{"compound": "SrLaAl", "space_group": "P63/mmc", "method": "r2SCAN", "volume [Å3/atom]": 33.5}
{"compound": "Ca3ZnV2O8", "space_group": "No. 166", "method": "SOGGA", "volume [Å3/atom]": 12.4}
{"compound": "Cu3Ni(OH)6Cl2", "space_group": "R-3m", "method": "r²SCAN+U", "volume [Å3/atom]": 10.4}
{"compound": "AcCuPuO6", "space_group": "No. 5", "method": "r2SCAN", "volume [Å3/atom]": 15.0}
{"compound": "Zr7Bi", "space_group": "Fm-3m", "method": "r2SCAN", "volume [Å3/atom]": 23.1}
{"compound": "B2Al4N5As", "space_group": "No. 156", "method": "optPBE-vdW", "volume [Å3/atom]": 11.0}
{"compound": "YCu3S3", "space_group": "R-3", "method": "r2SCAN", "volume [Å3/atom]": 17.5}
{"compound": "K5Bi4InTeS9", "space_group": "No. 160", "method": "r²SCAN+rVV10", "volume [Å3/atom]": 27.1}
{"compound": "CoHf2N2", "space_group": "I4/mmm", "method": "r2SCAN", "volume [Å3/atom]": 11.7}
{"compound": "Zr6Cr3CuIr2", "space_group": "No. 65", "method": "PBEsol", "volume [Å3/atom]": 16.7}
{"compound": "YMg2Pd4In", "space_group": "R-3m", "method": "r2SCAN", "volume [Å3/atom]": 17.7}
{"compound": "Mn5Ir", "space_group": "No. 38", "method": "r2SCAN", "volume [Å3/atom]": 11.1}
{"compound": "Sr2Mn4Si3Ge", "space_group": "No. 38", "system": "pressure: 4 GPa", "method": "PBEsol", "volume [Å3/atom]": 16.5}
{"compound": "Ti2NbN", "space_group": "R-3m", "method": "r2SCAN", "volume [Å3/atom]": 13.9}
{"compound": "Sc2TiO5", "space_group": "Amm2", "method": "r2SCAN", "volume [Å3/atom]": 12.5}
{"compound": "8H-ZnS", "space_group": "P63mc", "system": "at 3 GPa", "method": "optPBE-vdW", "volume [Å3/atom]": 19.6, "experiment": "ZnS (8-layer polytype, P63mc) at ambient pressure: volume 19.71 Å³/atom (diffraction)"}
{"compound": "CoAlSn", "space_group": "I4mm", "method": "r2SCAN", "volume [Å3/atom]": 15.4}
{"compound": "Y3PtCd2", "space_group": "P-3m1", "method": "r2SCAN", "volume [Å3/atom]": 24.0}
{"compound": "BaNiSe3", "space_group": "P63/mmc", "method": "PBEsol", "volume [Å3/atom]": 22.9}
{"compound": "Mo3C2", "space_group": "No. 31", "method": "r2SCAN", "volume [Å3/atom]": 11.7}
{"compound": "AlGaSe5", "space_group": "I-4", "method": "PBEsol", "volume [Å3/atom]": 23.8}
{"compound": "PbSi3Ge4", "space_group": "R3m", "method": "PBEsol", "volume [Å3/atom]": 23.5}
{"compound": "AgCuAl2S4", "space_group": "No. 121", "method": "r2SCAN", "volume [Å3/atom]": 19.7}
{"compound": "CaLa12In3", "space_group": "No. 123", "method": "r2SCAN", "volume [Å3/atom]": 34.2}